First-principles data

Q: What does r2SCAN give for Ca6 N5 V1 (P6_3/mcm)?
A: The electron density of states mass is 5.2 m_e, the effective density of conduction states at 300 K is 3e+20 per cm³, the distance to the next conduction band is 0.52 eV, the hole mass is 1.7 m_e, the hole density of states mass is 5.0 m_e and the effective density of valence states at 300 K is 2.8e+20 per cm³.

Q: What does r²SCAN+rVV10 give for Pt(111) on Al-ended Ti2AlN(0001) (211 MAX structure) (remark: this method failed its lab check)?
A: The work of separation is 4.83 J/m² and the contact angle is 0 degrees.

Task: estimate the LDA result for a (11-20)-oriented surface of C2 Mo2 V1 (R-3m) (5.9 Å slab) (remark: doubtful: it includes the strain energy of another functional's geometry).
Answer: surface energy 3.54 J/m2

Experiment gives YInO3 (P63cm) a band gap of 3.8 eV (powder, diffuse reflectance edge).
Q: What does HSE06 give for orthorhombic YInO3?
A: The theoretical band gap is 4.28 eV.

Task: estimate the r2SCAN result for Bi3 Sc5 (P6_3/mcm).
Answer: magnetisation 0.091 T and spin polarisation at Fermi level 0.0 %

Task: estimate the r2SCAN result for Ag1 Al1 Pd4 (P4/mmm).
Answer: permittivity at 633 nm (ε1) -5.6 and permittivity at 633 nm (ε2) 15

Task: estimate the HSE06 result for Mo1 P1 (P-6m2) (-2% (11-20) biaxial strain).
Answer: lowest optical phonon at the zone centre (negative if imaginary) 438.5 cm⁻¹

Q: What does r2SCAN give for Ir2 Sr1 Zn2 (I4/mmm)?
A: The unscreened plasma energy of free electrons is 2.19 eV, the least unscreened plasma energy over polarisations is 1.74 eV, the lowest plasmon is 13.09 eV, the sunlight absorbed by an opaque piece is 45 %, the daylight through a 10 nm film is 16 % and the width of hyperbolic range is 0.00 eV.

Task: estimate the r2SCAN result for Ga3 Ge1 Pt2 Sc2 (Cm).
Answer: mean Bader charge (Sc) 1.60 e, mean Bader charge (Pt) -1.64 e, mean Bader charge (Ga) 0.10 e and mean Bader charge (Ge) -0.23 e

Task: estimate the HSE06 with spin–orbit coupling result for electrons in CoSbP (P21/c).
Answer: Seebeck coefficient at 600 K (doping 1e+18 per cm³) 86 μV/K, Seebeck coefficient at 600 K (doping 1e+19 per cm³) -232 μV/K, Seebeck coefficient at 600 K (doping 1e+20 per cm³) -249 μV/K and Seebeck coefficient at 600 K (doping 1e+21 per cm³) -130 μV/K

Task: estimate the r2SCAN result for B27 FeB (600 K).
Answer: frequency below which heat is carried (50%) 142 cm-1 and frequency below which heat is carried (90%) 212 cm-1

Task: estimate the r2SCAN result for Hf1 Ir1 Mo1 Ta1 (F-43m).
Answer: states at Fermi level with spin-orbit coupling 0.18 per eV per atom

Q: What does r2SCAN give for PrP3O9·3H2O (P-6) (remark: signs depend on the cell's orientation)?
A: The piezoelectric strain coefficient (d11) is -3.0 pC/N and the piezoelectric strain coefficient (d22) is 1.5 pC/N.

Q: What does r2SCAN give for H3 O9 P3 Sc2 (P6_3/m) (300 K)?
A: The median speed (heat carriers along the worst direction) is 1.3 km/s.

Q: What does r²SCAN with spin–orbit coupling give for negative charge carriers (e⁻) in kesterite Ag2ZnSiSe4?
A: The Seebeck coefficient at 600 K (doping 1e+18 per cm³) is -337 μV/K, the Seebeck coefficient at 600 K (doping 1e+19 per cm³) is -157 μV/K and the Seebeck coefficient at 600 K (doping 1e+20 per cm³) is -49 μV/K.

Q: What does HSE06+D3 give for O3 Sn1 Zr1 (R-3)?
A: The energy of formation is -2.54 eV/atom.